Computed values

| Compound | Symmetry | System | Method | Remark | Result | observed |
|---|---|---|---|---|---|---|
| CuSb(PO4)2 | P2_1/m, no. 11 | - | r2SCAN | - | elastic constant C11 76.2 GPa; elastic constant C12 27.0 GPa; elastic constant C13 0.9 GPa; elastic constant C22 150 GPa; elastic constant C23 19.4 GPa; elastic constant C33 81.0 GPa | - |
| Ta4WGa3C | P6_322, no. 182 | (10-11) facet | r2SCAN | - | surface formation energy 2.55 J m-2 | - |
| orthorhombic perovskite MgTiO3 | Pnma, no. 62 | - | PBEsol | - | V/N 9.8 Å^3/atom | MgTiO3 (R-3): volume 10.25 Å³/atom (diffraction) |
| PbGe2Si5 | Pmm2, no. 25 | under 2 GPa | TASK | doubtful | absorption index k at 589 nm 0.303 | - |
| BaS3 | Aea2, no. 41 | (100) facet, slab thickness = 13.7 Å | r²SCAN+SOC | - | surface formation energy 0.30 J m-2 | - |
| LaTaAsO | P4/nmm | - | r2SCAN | - | formation energy per atom -2.06 eV atom⁻¹ | - |
| ScNiPd | C2/m | - | r2SCAN | - | imaginary part of the interband dielectric function at 3 eV 14; imaginary part of the interband dielectric function at 5 eV 8.0 | - |
| V3Ru5 | Pbam | (100) surface, 5.2 Å film | r2SCAN | - | average DOS within approximately ±0.2 eV of the Fermi level 0.909 states/eV per atom | - |
| InNbO4 | P2/c | interstitial Nb | HSE06 | - | 300 K emission peak width (FWHM) for capture of a VBM hole by the +4 charge state 0.73 eV | - |
| Cd3HgS2Te2 | P3m1, no. 156 | - | r2SCAN | - | lowest zone-center optical phonon frequency (negative if imaginary) 17.35 1/cm | - |
| CaSe2O5 | Pbcn, no. 60 | - | r2SCAN | - | calculated lowest direct bandgap 3.89 eV | - |
| SrMg2CrN4 | Pmn2_1, no. 31 | - | r2SCAN | - | calculated band gap 1.87 eV | - |
| Sr3Ta2O8 | R-3m, no. 166 | in the unit cell of Ba3Ta2O8 | HSE06+BSE | - | index of refraction at 589 nm (excitons included) 1.914 | - |
| IrCuAl4 | C2/m | - | MACE-MPA-0 (machine-learned potential) | - | formation energy per atom -0.39 eV atom⁻¹ | - |
| NbZn3 contact to Si (110) | - | - | r2SCAN | - | interfacial energy γ 0.79 J m-2 | - |
| Bi2Sn2Te5 | P-3m1, no. 164 | - | the RPA on parting layers (on PBEsol's orbitals, with r²SCAN+rVV10's spacing and relaxation) | - | RPA interlayer binding energy 16.3 meV Å⁻² | - |
| Sr2Pd4SnGe3 | P-4m2, no. 115 | - | r2SCAN | - | reflectivity at 450 nm 47 %; reflectivity at 550 nm 67 %; reflectivity at 633 nm 70 %; reflectivity at 650 nm 71 % | - |
| C12H16N2 | P2_1/c, no. 14 | - | r²SCAN+rVV10 shifted to the HSE06 gap | - | direct absorption edge (α = 1 μm⁻¹) 7.01 eV; calculated absorption onset energy minus bandgap 0.03 eV; α_direct at λ = 589 nm 0.00 per μm; η_max of an ideal 0.5 μm thick solar cell (direct transitions only) 0.0 % | - |
| Ba2CoB6O12 | R-3, no. 148 | - | r²SCAN+U and HSE06 | - | low-frequency dielectric constant 7.3 | - |
| Bi2Ge2S5 | P-3m1, no. 164 | - | r²SCAN+rVV10 | - | average QTAIM atomic volume of Bi 21.9 Å^3; average QTAIM atomic volume of Ge 16.8 Å^3; average QTAIM atomic volume of S 26.3 Å^3 | - |
| chalcopyrite BeSnAs2 | I-42d | - | r2SCAN | - | electron mass m* in the basal (ab) plane 0.24 mₑ; electron effective mass along the c axis 1.4 mₑ | - |
| SrB5O7F3 | Cmc21 | at 600 K | r2SCAN | - | median v_g of heat-carrying phonons along the κ_max direction 2.0 km/s | - |
| La3Ni4 | Cmcm, no. 63 | - | r2SCAN | - | Fermi-level DOS projected onto La 5d orbitals (per eV per La atom) 0.63; Fermi-level DOS projected onto La 4f orbitals (per eV per La atom) 0.064; Fermi-level DOS projected onto Ni 3d orbitals (per eV per Ni atom) 0.50 | - |
| Ba3Co(CN)3 | P6_3/m, no. 176 | 300 K | r2SCAN | - | a-axis lattice thermal conductivity 2.1 W/m·K; lattice contribution to the b-axis thermal conductivity 2.1 W/m·K | - |
| Y4SnGeSe2 | P2/m | - | PBEsol | - | V/N 25.0 Å^3/atom | - |
| Na3LiCu4S4 | C2/m | - | PET-OMat-S+D3(BJ) (machine-learned potential) | - | formation energy per atom -0.74 eV atom⁻¹ | - |
| VCuO2 | P63/mmc | - | PBEsol+DMFT | - | maximum dynamically screened moment of a d shell in the paramagnetic state 0.736 Bohr magnetons; highest instantaneous on-site magnetic moment of the d electrons 1.808 Bohr magnetons; QP mass enhancement 1.969 | - |
| PbThCl6 | R-3, no. 148 | - | r²SCAN+rVV10 | - | calculated lowest direct bandgap 4.49 eV; calculated E_gap with SO coupling 3.78 eV | - |
| Ba2CuO2Cl | R-3m | electrons | r²SCAN + SOC | - | Seebeck coefficient α for a doping density of 1e+18/cm³ at room temperature -639 μV/K; Seebeck coefficient α for a doping density of 1e+19/cm³ at room temperature -441 μV/K; Seebeck coefficient α for a doping density of 1e+20/cm³ at room temperature -249 μV/K; Seebeck coefficient α for a doping density of 1e+21/cm³ at room temperature -82 μV/K | - |
| YB6 | Pm-3m, no. 221 | (110) facet, terminated by a half-occupied layer of YB2, with 2 B beneath | r2SCAN | - | half the trace of the surface stress tensor (tensile positive) 1.8 N/m | - |
| Ho3ScO6 | R-3, no. 148 | - | r²SCAN+rVV10 | - | shear modulus G 71 GPa; E-modulus 186 GPa | - |
| InGaAl2Sb3As | Cm, no. 8 | - | HSE06 | - | crystal density 4.875 g/cm^3; average nearest-neighbor distance 2.584 Å; a-axis length 14.37 Å; cell length b 4.347 Å; c-axis length 7.514 Å; conventional-cell β 99.89 ° | - |